[PBEsol] Ra₃SrCa₂Se₃Te₃ (Cm, monoclinic): direction-averaged optical dielectric constant = 6.115, n_avg (long-wavelength limit, mean over directions) = 2.473
[r2SCAN+D3(BJ)] Mg₄SiGeO₈ (P3m1, trigonal): direction-averaged optical dielectric constant = 2.844, n_avg (long-wavelength limit, mean over directions) = 1.686, birefringence (n_e − n_o) = 0.044
[r2SCAN] CsScSe₂ (C2/c, monoclinic): direction-averaged optical dielectric constant = 3.685, n_avg (long-wavelength limit, mean over directions) = 1.920
[PBEsol] Na₂CdSnS₃Se (Cm, monoclinic) (remark: doubtful): direction-averaged optical dielectric constant = 4.817, n_avg (long-wavelength limit, mean over directions) = 2.195
[PBEsol] CdZnSSe (Pmm2, orthorhombic) (remark: doubtful): direction-averaged optical dielectric constant = 7.025, orientation-averaged phonon thermal conductivity at 300 K = 9.297 W/mK, lattice thermal conductivity (κ_xx + κ_yy + κ_zz)/3 at 300 K with one isotope per element = 9.541 W/mK, n_avg (long-wavelength limit, mean over directions) = 2.651
[r2SCAN+D3(BJ)] Mg3ZnSi2O8 (R-3m): direction-averaged optical dielectric constant = 3.091, n_avg (long-wavelength limit, mean over directions) = 1.758, birefringence (n_e − n_o) = -0.027
[r2SCAN] Pb₂SeTe (R3̄m, rhombohedral) (remark: doubtful): direction-averaged optical dielectric constant = 19.72, n_avg (long-wavelength limit, mean over directions) = 4.441
[r2SCAN+D4] indium(III) oxide (R3̄, rhombohedral): direction-averaged optical dielectric constant = 4.252, n_avg (long-wavelength limit, mean over directions) = 2.062; vs experiment: In2O3 (Ia-3): electronic permittivity = 4.5, refractive index = 1.9985 (minimum-deviation prism)
[PBEsol] CsTlI₂ (R3m, rhombohedral): direction-averaged optical dielectric constant = 4.061, n_avg (long-wavelength limit, mean over directions) = 2.015, birefringence (n_e − n_o) = -0.040
[PBEsol] Bi₄O₇ (P1̄, triclinic), (001) biaxial strain, ε = +2% (remark: doubtful): direction-averaged optical dielectric constant = 7.150, n_avg (long-wavelength limit, mean over directions) = 2.674
[PBEsol+U] SrNiTeO₆ (P312, trigonal): direction-averaged optical dielectric constant = 5.323, n_avg (long-wavelength limit, mean over directions) = 2.307
[PBEsol] Zn₃SbI₃ (Pm, monoclinic) (remark: doubtful): direction-averaged optical dielectric constant = 6.544, n_avg (long-wavelength limit, mean over directions) = 2.558